formula & space group & case & functional & result & measured \\
\hline
Cd6SeSTe4 & P3 & -2.4% uniaxial strain along [1-100] & r2SCAN meta-GGA & direction-averaged hole mass m$_{h}$ (harmonic mean) 0.257 m₀; elastic strain energy 2.655 meV/atom; σ (uniaxial, tension positive) -1.020 GPa & - \\
Bi2S3 & P-3m1 & temperature: 300, bands: hse06, carriers: electrons, doping: 19 & perturbation theory (r2SCAN) & clamped-ion permittivity ε$_{∞}$ used for AMSET transport calculations 10.8 & - \\
delta-Al$_{3}$Ni$_{2}$ & P$\bar{3}$m1, #164 & - & GGA-PBEsol & bulk modulus K 143 GPa & - \\
tetragonal Fe$_{2}$CoMn(110) slab & P4/mmm, #123 & 7.8 Å slab & GGA-PBEsol & average nearest-neighbour interatomic distance 2.379 Å; slab thickness between the outermost nuclei 6.024 Å; shortest nearest-neighbor distance 2.334 Å & - \\
cubic Mo$_{3}$Ni & Pm$\bar{3}$m, #221 & - & GGA-PBEsol & lowest zone-center optical phonon frequency (negative if imaginary) 190.2 cm^-1 & - \\
tetragonal NbWMo & I4mm, #107 & - & SevenNet-l3i5 (machine-learned potential) & V/N 16.6 Å³ per atom & - \\
tetragonal ordered Cd$_{0.5}$Zn$_{0.5}$Te & P$\bar{4}$m2, #115 & - & r2SCAN meta-GGA & V/N 31.8 Å³ per atom & - \\
antifluorite Rb2Se & Fm-3m & -1.2% biaxial strain in the (001) plane & GGA-PBE & V/N 43.7 Å³ per atom & unstrained Rb2Se (Fm-3m): volume 42.97 Å³/atom (diffraction) \\
orthorhombic Tl$_{2}$PO$_{3}$ & Pbca, #61 & - & r2SCAN+rVV10 & maximum n⁷p²/(ρv) for Brillouin scattering 1188 10⁻⁹ m² s/kg; pressure derivative of the average refractive index (dn/dP) 42.11 10⁻³ per GPa; maximum stress-optic constant C 23.46 per TPa; highest AO figure of merit for longitudinal acoustic waves 105.65 10⁻¹⁵ s³/kg & - \\
rock salt titanium carbide & Fm$\bar{3}$m, #225 & - & r2SCAN meta-GGA & phonon-limited resistivity at 300 K along the most conductive direction (r2SCAN) 11.71 uOhm cm; resistivity anisotropy ρ$_{max}$/ρ$_{min}$ (r2SCAN) 1; Ziman resistivity ρ$_{e}$-ph at T = 77 K 0.40 uOhm cm; r2SCAN relative temperature coefficient of the electron-phonon resistivity, d(ln ρ)/dT, at 300 K 0.56 % per K; τ$_{Drude}$ (300 K, r2SCAN) 28.7 fs; r2SCAN plasma frequency 3.82 eV & - \\
orthorhombic Nb$_{2}$MoSi$_{6}$(001) slab & C222, #21 & 19.6 Å slab & GGA-PBEsol & computed bandgap 0.00 eV & - \\
RhRb$_2$Cl$_4$F & P4/mmm & - & r2SCAN+rVV10 & V/N 26.8 Å³ per atom & - \\